When monoclinic MnCd₂I₅Cl (Cm) is calculated with r²SCAN, the net magnetic moment is 0.56 μB per atom.
We ran r2SCAN+rVV10 on glassy 71Ta₂O₅-29Y₂O₃ (mol%) (remark: a learned potential made the glass) and found that its harmonic heat capacity (500 K) is 0.374 J/(g K) and its harmonic heat capacity (600 K) is 0.387 J/(g K).
We ran r²SCAN on hexagonal PdScGe (P6̄2m) and found that its absorption of a small sphere in water (400 to 700 nm) is 15 μm²/μm³ and its absorption of a small sphere in water (700 to 1350 nm) is 7.3 μm²/μm³.
We ran HSE06 with spin–orbit coupling on Ge/GaAs0.25P0.625Sb0.125 on GaAs(110) (remark: this method failed a lab check: barrier for electrons) and found that its electron barrier from the first layer into the second is 0.249 eV.
We ran LDA on hexagonal PtMgP (P6̄m2) and found that its volume is 16.3 Å³ per atom.
When the Se vacancy in tetragonal CdCuAgSiSe₄ (I4̄) is calculated with DD-RSH-CAM, the transition level above valence band (+2/0) is 0.63 eV, the transition level below conduction band (+2/0) is 1.22 eV, the transition level above valence band (0/-1) is 1.82 eV and the transition level below conduction band (0/-1) is 0.03 eV.
We ran r²SCAN on cubic Fe₄NbTi (F4̄3m) and found that its colour CIELAB (L*) is 81, its colour CIELAB (a*) is -1, its colour CIELAB (b*) is 4 and its colour CIELAB (C*) is 4.
We ran r2SCAN with HSE06 band edges on a La atom occupying a Sr lattice site in triclinic Ga₄Sr₃O₉ (P1̄) (site 2i at 0.06 0.05 0.19, in the growth that favours it most) (remark: further charges may be stable) and found that its formation energy with Fermi level in mid gap is -0.97 eV.
We ran r²SCAN on the rhombohedral La₁₅Ba₈SbO₃₂(213̄1) surface (R3̄m) (remark: perhaps lowered by a distortion) and found that its surface energy is 0.86 J/m².
When monoclinic SnHgCu₂Te₃Se (Cm) is calculated with r²SCAN, the formation energy is -0.22 eV per atom.
When monoclinic NbFe₂Te₃ (P2₁/m) is calculated with r2SCAN+rVV10, the elastic constant (C46) is 13.6 GPa.
When the monoclinic Zn₂Ba(201̄) surface (C2/c) (terminated by Zn over Ba) is calculated with r²SCAN, the work function is 2.69 eV.
We ran r²SCAN on alpha-AgSO4 (C2/c) and found that its hole mass (at 4° from [10−1]) is 1.7 m_e, its hole mass (at 20° from [101]) is 3.0 m_e and its hole mass (along b) is 3.2 m_e.
We ran r2SCAN+rVV10 on cubic GaN(110) with a GaP(110) overlayer and found that its work of separation is 1.70 J/m², its shortest distance across is 1.77 Å and its interface dipole is 0.40 eV.
When spinel magnesium thioindate is calculated with r²SCAN, the highest phonon frequency is 386 cm-1, the highest longitudinal phonon frequency at gamma is 376 cm-1, the mean phonon frequency is 206 cm-1, the Debye temperature of the mean phonon frequency is 396 K, the widest phonon gap is 38 cm-1 and the zero point energy is 38.4 meV/atom.
When amorphous Hf82La18 oxynitride with 32% N is calculated with r2SCAN+rVV10 (remark: a learned potential made the glass), the density is 9.170 g/cm³, the Young's modulus is 146.583 GPa, the mean coordination of the cations is 6.088, the mean bond length is 2.208 Å and the formation energy is -3.070 eV/atom.
When orthorhombic Li₂GeO₃ (lithium metagermanate) (Cmc2₁) (on the r2SCAN structure) is calculated with HSE06 (remark: on the structure from r²SCAN), the electronic permittivity is 2.77.
When TaNbNi (Ima2) is calculated with r²SCAN, the absorption of a small sphere in water (400 to 700 nm) is 12 μm²/μm³ and the absorption of a small sphere in water (700 to 1350 nm) is 3.6 μm²/μm³.
When a P atom occupying a Si lattice site paired with a P atom occupying a Si lattice site in tetragonal HfSiO₄ (hafnium(IV) silicate) (I4₁/amd) is calculated with HSE06 (remark: shallow levels aren't counted), the highest stable charge is 2 e.
When electrons in NaMg(SO4)F·2H2O (P21/m) is calculated with r2SCAN with spin–orbit coupling, the highest power factor over relaxation time (300 K) is 3.0 ×10¹⁰ W/(m K² s), the highest power factor over relaxation time (600 K) is 8.4 ×10¹⁰ W/(m K² s) and the highest power factor over relaxation time (900 K) is 15 ×10¹⁰ W/(m K² s).
When Zr3NbCo8 (R3m) is calculated with r²SCAN (remark: metallic, and in good metals electrons carry most of the heat), the bulk over shear modulus is 2.31, the longitudinal sound speed is 5.71 km/s, the transverse sound speed is 2.99 km/s, the mean sound speed is 3.35 km/s, the Debye temperature is 417 K and the minimum lattice thermal conductivity is 1.1 W/(m K).
We ran r²SCAN on hexagonal Ga₂(SeO₃)₃ (gallium(III) selenite) (P6₃/m) and found that its computed least direct gap is 4.68 eV.
When orthorhombic PtK₂S₂ (Immm) is calculated with PBEsol, the lattice constant a is 3.607 Å, the lattice constant b is 6.988 Å, the lattice constant c is 9.381 Å, the density is 4.739 g/cm³ and the mean distance to the nearest neighbour is 2.707 Å. As measured, PtK2S2 (Immm) has a = 3.59 Å (diffraction, on the paper's own axes).
We ran r²SCAN on trigonal NiCo (P3̄m1) and found that its volume is 10.6 Å³ per atom.